Task: estimate the r2SCAN+rVV10 shifted to the HSE06 gap result for NpY2K2Se6 (space group C2/m).
Answer: refractive index at long wavelengths 2.24, electronic permittivity 5.01, refractive index at 589 nm 2.38, birefringence at long wavelengths 0.188, birefringence at 589 nm 0.260 and onset of direct absorption at 1 per μm 2.75 eV

Task: estimate the r2SCAN result for Al3NiMg (space group Pnma).
Answer: mean Bader charge (Mg) 1.53 e, mean Bader charge (Ni) -3.99 e and mean Bader charge (Al) 0.82 e

Q: What does r2SCAN+rVV10 with HSE06 band edges give for cubic CdTe (111)B with a trigonal BaMg2As2 (0001) overlayer?
A: The valence offset (film less substrate) is 0.00753 eV and the conduction offset (film less substrate) is 0.290 eV.

Task: estimate the r2SCAN+U result for HfGeMoO6 (space group P4_2nm).
Answer: mean spins with what they induce (Mo) 2 μB

Q: What does r2SCAN+U give for WNiMg2O6 (space group R3)?
A: The net magnetic moment is 0.00 μB/atom.

Q: What does r2SCAN+U give for perovskite CrYbO3?
A: The largest atomic moment is 2.35 μB, the magnetisation is 0.00 T and the lead of parallel spins over the best other order is -33 meV per magnetic atom.
Experimentally, it has an ordered moment of 2.8 μB (orthorhombic perovskite, for Cr, neutron diffraction).

Q: What does r2SCAN give for Ir4CaGe6 (space group I-42m)?
A: The interband ε2 (0.5 eV) is 29, the interband ε2 (0.75 eV) is 9.8, the interband ε2 (1 eV) is 5.6, the interband ε2 (1.25 eV) is 8.7, the interband ε2 (1.5 eV) is 6.8 and the interband ε2 (2 eV) is 9.2.

Task: estimate the r2SCAN result for SnBeCu2S4 (space group I-42m).
Answer: bulk modulus 82 GPa

Q: What does r2SCAN give for SrPtIn6 (space group P4/mmm)?
A: The states at Fermi level with spin-orbit coupling is 0.31 per eV per atom.

Q: What does r2SCAN give for Al2Cu15Ca2 (space group R-3m)?
A: The mean Bader basin volume (Ca) is 13.0 Å³, the mean Bader basin volume (Cu) is 14.4 Å³ and the mean Bader basin volume (Al) is 10.7 Å³.

Task: estimate the r2SCAN+rVV10 result for SnCdCu2Te2Se2 (space group C2).
Answer: bulk modulus 57 GPa

Task: estimate the r2SCAN result for B1 CsF.
Answer: energy above hull 0.0 meV/atom, cohesive energy 3.64 eV/atom and density 4.64 g/cm³
As measured, it has a cohesive energy of 169 kcal/mol (six-coordinate structure) and a density of 4.627 g/cm³ (NaCl structure).

Task: estimate the LDA+SOC result for AuNi (space group P4/nmm) (pressure: 2 GPa).
Answer: net magnetic moment 0.22 μB/atom

Q: What does OFR2 give for beta1-Ni3Si?
A: The formation energy is -0.45 eV/atom.
In the lab, Ni3Si (Pm-3m) shows a formation enthalpy of -35.5 kcal/mol (β', cubic).

Q: What does MACE-MPA-0 (machine-learned potential) give for Au2V (space group Cmcm) ((010) biaxial strain, ε = +3.6%)?
A: The volume is 17.6 Å³/atom.
When unstrained Au2V (Cmcm) is measured, the volume is 15.93 Å³/atom (diffraction).

Task: estimate the r2SCAN result for Ag6SiO8S (space group I4_1/amd).
Answer: field gradient Vzz (Si) 0.21 ×10²¹ V/m², field gradient's asymmetry (Si) 0.00, field gradient Vzz (S) 0.184 ×10²¹ V/m², field gradient's asymmetry (S) 0.00, quadrupole coupling size (S) 0.308 MHz and highest NQR line (S) 0.154 MHz

Task: estimate the r2SCAN result for Co3Fe2Re3 (space group Pm) (remark: doubtful).
Answer: density of states within about 0.4 eV of the Fermi level 0.814 states/eV per atom, spin polarisation near the Fermi level -5.64 % and largest spin moment on one atom 2.931 μB

Task: estimate the HSEsol result for SnAg2Ba5 (space group Fmmm).
Answer: density of states within about 0.4 eV of the Fermi level 0.754 states/eV per atom

Task: estimate the r2SCAN result for Ca2CdP2 (space group Cmc21).
Answer: rms displacement at 298 K (P, a) 0.085 Å, rms displacement at 298 K (P, b) 0.093 Å and rms displacement at 298 K (P, c) 0.108 Å

Q: What does r2SCAN give for Al6PtY (space group P4/mmm)?
A: The bulk modulus is 99 GPa.

Task: estimate the HSE06 result for the Zr-Si pair (Zr_La–Si_La) in hexagonal La2O3 (space group P-3m1) (remark: the host may rearrange around Si_La–Zr_La(-2)).
Answer: metastable transition level above valence band (-1/-2) 4.68 eV and metastable transition level below conduction band (-1/-2) 0.63 eV

Task: estimate the N12 result for Sn3Se5Te (space group R3) (remark: doubtful: it includes the strain energy of another functional's geometry).
Answer: formation energy -0.29 eV/atom

Q: What does r2SCAN with spin–orbit coupling give for conduction electrons in Y3Si6N11 (space group P4bm)?
A: The highest power factor over relaxation time (300 K) is 9.8 ×10¹⁰ W/(m K² s), the highest power factor over relaxation time (600 K) is 13 ×10¹⁰ W/(m K² s) and the highest power factor over relaxation time (900 K) is 13 ×10¹⁰ W/(m K² s).

Q: What does r2SCAN+rVV10 with HSE06 band edges give for ML BiOBr contacted by ZrSiSe (remark: this method failed a lab check: a barrier's change between two contacts, against spectra)?
A: The hole barrier is 3.04 eV.

Task: estimate the WC result for Ag2KPSe4 (space group I-42m).
Answer: formation energy -0.35 eV/atom

Task: estimate the r2SCAN result for vacancy-ordered double perovskite Cs2TeCl6.
Answer: volume 32.8 Å³/atom
In experiments on Cs2TeCl6 (Fm-3m), the volume is 31.65 Å³/atom (diffraction).

Q: What does HISS give for GaInCdSe2Te2 (space group C2) (pressure: 2 GPa)?
A: The calculated smallest direct gap is 2.171 eV.

Task: estimate the HSE06 with spin–orbit coupling result for mobile holes (h⁺) in NbSnScO6 (space group P4_2nm).
Answer: Seebeck coefficient at 300 K (doping 1e+18 per cm³) 568 μV/K, Seebeck coefficient at 300 K (doping 1e+19 per cm³) 371 μV/K, Seebeck coefficient at 300 K (doping 1e+20 per cm³) 184 μV/K and Seebeck coefficient at 300 K (doping 1e+21 per cm³) 49 μV/K

Task: estimate the LDA+U result for ZnCu6O8 (space group Fm-3m).
Answer: density of states within about 0.4 eV of the Fermi level 0.450 states/eV per atom

Task: estimate the r2SCAN result for ZnRh9Cr2 (space group P4/mmm).
Answer: field gradient Vzz (Cr) -0.08 ×10²¹ V/m², field gradient's asymmetry (Cr) 0.00, quadrupole coupling size (Cr) 0.303 MHz, highest NQR line (Cr) 0.151 MHz, field gradient Vzz (Zn) 0.77 ×10²¹ V/m² and field gradient's asymmetry (Zn) 0.00

Task: estimate the r2SCAN result for Cs8Sb (space group I4/m).
Answer: width of the clear window above the lowest plasmon 0.00 eV, width of the hyperbolic range of photon energy 0.00 eV, chroma C* 26, lightness L* 49, redness a* 15 and yellowness b* 21

Q: What does LAK give for Ge2In2S5 (space group P-3m1)?
A: The density of states within about 0.2 eV of the Fermi level is 0.172 states/eV per atom.